compound  space group  system  theory  remark  ω$_{max}$(Γ) [cm-1]  experiment
Ac2NiO4  I4/mmm  -  r2SCAN+U  without LO-TO splitting  617  -
pseudobrookite-type TiAl$_2$O$_5$  -  -  DFT-r2SCAN  without LO-TO splitting  896  -
B2 AuMg  Pm-3m  +0.75% biaxial strain in the (001) plane  EAM (force field)  without LO-TO splitting  259  -
BeCd$_3$S$_4$  I$\bar{4}$2m  -  DFT-r2SCAN  without LO-TO splitting  484  -
ordered PbSe$_{0.5}$Te$_{0.5}$  P3m1  P = 0.5 GPa  PET-MAD-S 1.6 (machine-learned potential)  without LO-TO splitting  144  -
TiGeF6  Cc  -  DFT-r2SCAN  without LO-TO splitting  753  -
hexagonal RhB  -  -  DFT-r2SCAN  without LO-TO splitting  568  -
Ag2CdSiTe3Se  Cm  -  r2SCAN+rVV10  without LO-TO splitting  380  -
Co$_4$WTa$_5$  P4/mmm  -  DFT-PBEsol  without LO-TO splitting  211  -
La5AgS8  I-4  -  DFT-r2SCAN  without LO-TO splitting  288  -
In3AlP3Sb  R3m  +1.12% shear strain between [0001] and [11-20]  DFT-PBEsol  without LO-TO splitting  345  -
wesselsite (CuSrSi$_4$O$_{10}$)  -  -  DFT-r2SCAN  without LO-TO splitting  1291  -
SbSeI  Pnma  -  r2SCAN+rVV10  without LO-TO splitting  219  SbSeI (Pnma): highest zone-centre phonon 206 cm⁻¹ (film, Raman scattering)
Ni$_2$Pt$_2$Co$_3$Fe$_3$  P4mm  -  EAM (force field)  doubtful: it relaxed to a cell whose proportions differ from the given one's by over 8%; without LO-TO splitting  290  -
SnZnAg$_2$Te$_4$  I$\bar{4}$  +2.25% (001) biaxial strain  SOGGA  without LO-TO splitting  179  -
Bi$_2$FeBa$_3$O$_9$  P$\bar{3}$m1  shear strain of +2.25% between the [11$\bar{2}$0] and [1$\bar{1}$00] directions  DFT-PBEsol  without LO-TO splitting  539  -